DFT results

| Formula | Space group | Case | expt. | Functional | Remark | Result |
|---|---|---|---|---|---|---|
| CoHC5O4 | C2/m | - | - | r2SCAN | - | hole mass (at 11° from [101]) 5.6 m_e; hole mass (along b) 8.2 m_e; hole mass (at 7° from [10−1]) 11 m_e |
| C11H16O2S5 | P21 | - | - | r2SCAN+rVV10 | - | volume 10.6 Å³ per atom |
| C2H10N2OTe3W | P21/c | - | - | rVV10 | - | shear modulus (Hill average) 7.28 GPa; Young's modulus (Hill average) 19.10 GPa; Poisson's ratio (Hill average) 0.312; longitudinal speed of sound in a polycrystal 2.607 km/s; transverse speed of sound in a polycrystal 1.362 km/s |
| NaH | Pm-3m | - | NaH (Fm-3m): formation enthalpy = -56.3 kJ/mol (at 298 K, from a table of selected values) | r2SCAN | - | formation energy -0.13 eV per atom |
| ZrNiAuAl | P-3m1 | - | - | r2SCAN | - | states at Fermi level with spin-orbit coupling 0.48 per eV per atom |
| AuGaSe2 | C2 | - | - | r2SCAN+rVV10 | - | field gradient Vzz (Ga) -3.58 ×10²¹ V/m²; field gradient's asymmetry (Ga) 0.73; quadrupole coupling size (Ga) 14.8 MHz; highest NQR line (Ga) 8.02 MHz |
| amorphous aluminum boron oxynitride (B/(Al+B) = 0.5, N/(N+O) = 0.23) | - | - | - | r2SCAN with HSE06's shift | a learned potential made the glass | theoretical Tauc gap 5.633 eV; refractive index at 633 nm 1.688 |
| TlMn3S5 | P-1 | - | - | r2SCAN | - | band centre from the Fermi level (filled shells, S 3p) -3.41 eV |
| C14H4Cl6N4 | P-1 | - | - | LDA | doubtful | hole mass (harmonic mean over directions) 3.545 m_e |
| CeSiO4 | I41/amd | Al on Si's site | - | r2SCAN with HSE06 band edges | - | unpaired electrons (charge +1) 0.00; unpaired electrons (charge 0) 1; unpaired electrons (charge -1) 0.00 |
| La6Ga2Si | Immm | - | - | r2SCAN | - | electrons per atom (filled shells, La 5d) 2.1; band centre from the Fermi level (filled shells, La 5d) -1.23 eV; electrons per atom (filled shells, La 4f) 0.1; band centre from the Fermi level (filled shells, La 4f) -0.82 eV; electrons per atom (filled shells, Ga 4s) 1.1; band centre from the Fermi level (filled shells, Ga 4s) -5.73 eV |
| SnSe2 | R-3m | at 6 GPa | - | vdW-DF3-opt1 | - | lowest optical phonon at the zone centre (negative if imaginary) 110.3 cm⁻¹ |
| US4Cl | P-1 | - | - | r2SCAN+rVV10 | - | energy above hull 45 meV/atom; cohesive energy 4.39 eV/atom; density 4.75 g/cm³; formation energy with spin-orbit coupling -1.123 eV/atom |
| natisite-type Na2TiGeO5 | - | - | - | r2SCAN | - | magnetic moment 0.00 μB per atom |
| Cs3PbCd2Cl9 | P-3m1 | - | - | r2SCAN+rVV10 | - | energy above hull 8 meV/atom; cohesive energy 3.18 eV/atom; density 4.16 g/cm³; formation energy with spin-orbit coupling -1.829 eV/atom |
| Ba2BiIrO6 | Fm-3m | - | - | r2SCAN | - | nearest neighbours (Ir–O) 1.97 Å; nearest neighbours (Bi–O) 2.28 Å; nearest neighbours (Ba–O) 3.01 Å |
| K2Mn3V2O8(OH)2 | C2/m | - | - | r2SCAN+U | - | elastic constant (C11) 101 GPa; elastic constant (C12) 34.6 GPa; elastic constant (C13) 43.7 GPa; elastic constant (C22) 123 GPa; elastic constant (C23) 47.2 GPa; elastic constant (C33) 134 GPa |
| P-3m1 CaMg2Bi2(10-11) on Pmc21 ScAlN2(100) [wurtzite (11-20)] | - | - | - | r2SCAN+rVV10 | - | work of separation 1.08 J/m²; shortest distance across 2.04 Å; interface dipole 1.18 eV |
| AgZn2BO4 | I-42m | at 300 K | - | r2SCAN | - | median free path (heat carriers) 41 nm; median speed (heat carriers) 2.4 km/s; median lifetime (heat carriers) 16 ps |
| In4AlP4As | Imm2 | +3% biaxial strain in the (010) plane | - | PET-OMAD-S (machine-learned potential) | without LO-TO splitting | highest zone-center phonon 373 cm⁻¹ |
| Zr4Be2Si2C7 | P-3m1 | - | - | r2SCAN | - | density 5.12 g/cm³; cohesive energy 6.61 eV/atom; states at Fermi level 0.209 per eV per atom |
| Rb2In2SiGe3O12 | P1 | - | - | PBEsol | - | lowest optical phonon at the zone centre (negative if imaginary) 56.90 cm⁻¹; mean electronic relative permittivity 3.548; long-wavelength refractive index (mean over directions) 1.884 |
| LiMg2GaS4 | I-42m | - | - | SevenNet-0 (machine-learned potential) | - | volume 21.8 Å³ per atom |
| PdCu3Al4 | P4/mmm | - | - | r2SCAN | - | colour CIELAB (L*) 87; colour CIELAB (a*) -1; colour CIELAB (b*) 2; colour CIELAB (C*) 2 |